DFT results

monoclinic ZnFe$_{4}$Ge [C2/m]; r2SCAN; volume 12.3 Å³ per atom
monoclinic Hg$_{2}$BiTlBr$_{4}$ [Cm]; r2SCAN+rVV10; volume 33.1 Å³ per atom
orthorhombic AgYSrTe$_{3}$ [Pnma]; r2SCAN+rVV10; volume 31.1 Å³ per atom
tetragonal lanthanum oxyfluoride; r2SCAN+D3(BJ); volume 16.0 Å³ per atom; vs experimental value: volume = 16.32 Å³/atom (diffraction)
trigonal Nb$_{2}$TiCN$_{2}$ [P3m1]; BEEF-vdW; volume 10.9 Å³ per atom
ScIn3BN5 [R3m]; PET-MAD-S 1.6 (machine-learned potential); volume 13.6 Å³ per atom
MgCd3Te4 [I-42m]; LDA; volume 32.5 Å³ per atom
tetragonal AuCs$_{2}$Br$_{7}$ [I4/mmm]; r2SCAN+rVV10; volume 35.8 Å³ per atom
tetragonal Ir$_{4}$Sr$_{2}$Ge$_{3}$As [P$\bar{4}$m2]; r2SCAN; volume 18.8 Å³ per atom
monoclinic SnBaSb$_{2}$O$_{8}$ [C2/m]; PBEsol; volume 16.3 Å³ per atom
monoclinic ordered TlAlPSb$_{0.5}$As$_{0.5}$ [Pm], superlattice with a 2 + 2 repeat; PBEsol; volume 26.4 Å³ per atom
orthorhombic SnGe$_{4}$C [Imm2], at 3 gigapascals; HISS; volume 19.4 Å³ per atom
BaSrAl [Cmcm]; r2SCAN; volume 44.6 Å³ per atom
hexagonal Ca$_{3}$SeC$_{3}$ [P$\bar{6}$m2], (0001)-plane biaxial strain: -1%; HSE06; volume 18.8 Å³ per atom
orthorhombic zirconium pentatelluride [Cmcm]; rev-vdW-DF2; volume 33.5 Å³ per atom
rhombohedral SnTi$_{9}$Si$_{2}$C$_{6}$ [R3m]; r2SCAN; volume 12.4 Å³ per atom